InCa₂ (#62) was studied in r²SCAN, where its cell volume per atom equals 32.2 Å³/atom. When InCa2 (Pnma) is measured, the volume is 32.53 Å³/atom (diffraction). HgMgSeTe (P-4m2) was studied in GGA-PBEsol, where its cell volume per atom equals 30.6 Å³/atom. Within GGA-PBEsol, HgCdMgSe₃ (#20) is found to have a cell volume per atom of 27.8 Å³/atom. GaBi₃Se₆ (#160) was studied in r2SCAN+D3(BJ)+SOC, where its cell volume per atom equals 26.9 Å³/atom. Al₄Sb₃Se (#25) was studied in r²SCAN, where its cell volume per atom equals 22.6 Å³/atom. Within r²SCAN, Cu₂Ca₂Te₃ (#166) is found to have a cell volume per atom of 26.2 Å³/atom. Within rigid-ion Morse (force field), tetragonal perovskite BTO (under uniaxial strain of -1.2% in the [110] direction) is found to have a cell volume per atom of 12.8 Å³/atom. In the lab, unstrained BaTiO3 (P4mm) shows a volume of 12.81 Å³/atom (298 K, diffraction). Within r²SCAN, Ta₂Zn₃O₈ (#15) is found to have a cell volume per atom of 12.2 Å³/atom. In experiments on it, the volume is 12.26 Å³/atom (diffraction). AlB2-type manganese diboride was studied in revPBE+D3, where its cell volume per atom equals 7.4 Å³/atom. Experiment gives MnB2 (P6/mmm) a volume of 7.93 Å³/atom (diffraction). Within r²SCAN, Ru₅La₂B₄ (#69) is found to have a cell volume per atom of 14.4 Å³/atom. Within optB88-vdW, ThSi2-type yttrium disilicide (+1.5% isotropic strain within the (110) plane) is found to have a cell volume per atom of 19.9 Å³/atom. When unstrained YSi2 (P6/mmm) is measured, the volume is 17.53 Å³/atom (diffraction). Within r²SCAN, Rh₃NdB₂ (#191) is found to have a cell volume per atom of 13.4 Å³/atom. Experimentally, it has a volume of 13.33 Å³/atom (diffraction). lanthanum disulfide (#28) was studied in r²SCAN, where its cell volume per atom equals 23.1 Å³/atom. Experimentally, LaS2 (Pnma) has a volume of 22.93 Å³/atom (diffraction). Within PET-OMAD-S (machine-learned potential), AlB4N5 (I-4) (at 2 GPa) is found to have a cell volume per atom of 6.6 Å³/atom. Within r2SCAN+rVV10, OsCaBr₆ (#12) is found to have a cell volume per atom of 34.4 Å³/atom. Within r2SCAN+U, AlMn₂Na₅F₁₂ (#2) is found to have a cell volume per atom of 12.2 Å³/atom.